First-principles data

Task: estimate the PBEsol+DMFT result for NiPtBa2S6 (space group Fm-3m) (2 GPa).
Answer: electronic specific heat coefficient C_el/T 27.16 mJ/(mol K²)

Task: estimate the PBEsol+DMFT result for Co3CuAl2 (space group P4mm).
Answer: electronic specific heat coefficient C_el/T 39.768 mJ/(mol K²)

Task: estimate the PBEsol+DMFT result for alpha-VSr2O4 (space group I4/mmm).
Answer: electronic specific heat coefficient C_el/T 34.734 mJ/(mol K²)

Task: estimate the PBEsol+DMFT result for MoWNb2 (space group Fm-3m).
Answer: electronic specific heat coefficient C_el/T 5.248 mJ/(mol K²)

Experimentally, NiSi (Pnma) has a Sommerfeld coefficient of 1.73 mJ/(mol K²).
Q: What does PBEsol+DMFT give for B20 NiSi (space group P213)?
A: The electronic specific heat coefficient C_el/T is 1.440 mJ/(mol K²).

Q: What does PBEsol+DMFT give for ZnCo6Ti5 (space group Immm)?
A: The electronic specific heat coefficient C_el/T is 54.77 mJ/(mol K²).

Q: What does PBEsol+DMFT give for InPdRuMg (space group F-43m)?
A: The electronic specific heat coefficient C_el/T is 5.304 mJ/(mol K²).

Task: estimate the PBEsol+DMFT result for Co4YMg (space group F-43m).
Answer: electronic specific heat coefficient C_el/T 77.34 mJ/(mol K²)

As measured, VSi2 (P6222) has a Sommerfeld coefficient of 6.06 mJ/(mol K²) (low-temperature specific heat).
Q: What does PBEsol+DMFT give for VSi2 (space group Fddd)?
A: The electronic specific heat coefficient C_el/T is 4.377 mJ/(mol K²).

Q: What does PBEsol+DMFT give for Sn2VNb4 (0001) (space group R-3m) (slab thickness = 13.1 Å)?
A: The electronic specific heat coefficient C_el/T is 20.727 mJ/(mol K²).

Q: What does PBEsol+DMFT give for In2Pd5Mg (space group I4/mmm)?
A: The electronic specific heat coefficient C_el/T is 5.432 mJ/(mol K²).

Task: estimate the PBEsol+DMFT result for Mn2PdB (space group Cmcm) (remark: not the ground state).
Answer: electronic specific heat coefficient C_el/T 41.56 mJ/(mol K²)

Q: What does PBEsol+DMFT give for NiCo2W (space group P4/mmm)?
A: The electronic specific heat coefficient C_el/T is 2.704 mJ/(mol K²).

Q: What does PBEsol+DMFT give for PtPdCu3 (space group Imm2)?
A: The electronic specific heat coefficient C_el/T is 4.860 mJ/(mol K²).

Task: estimate the PBEsol+DMFT result for AgCo2Hf (space group P4/mmm).
Answer: electronic specific heat coefficient C_el/T 32.388 mJ/(mol K²)

Task: estimate the PBEsol+DMFT result for Ni5Cr (space group P-62m).
Answer: electronic specific heat coefficient C_el/T 70.08 mJ/(mol K²)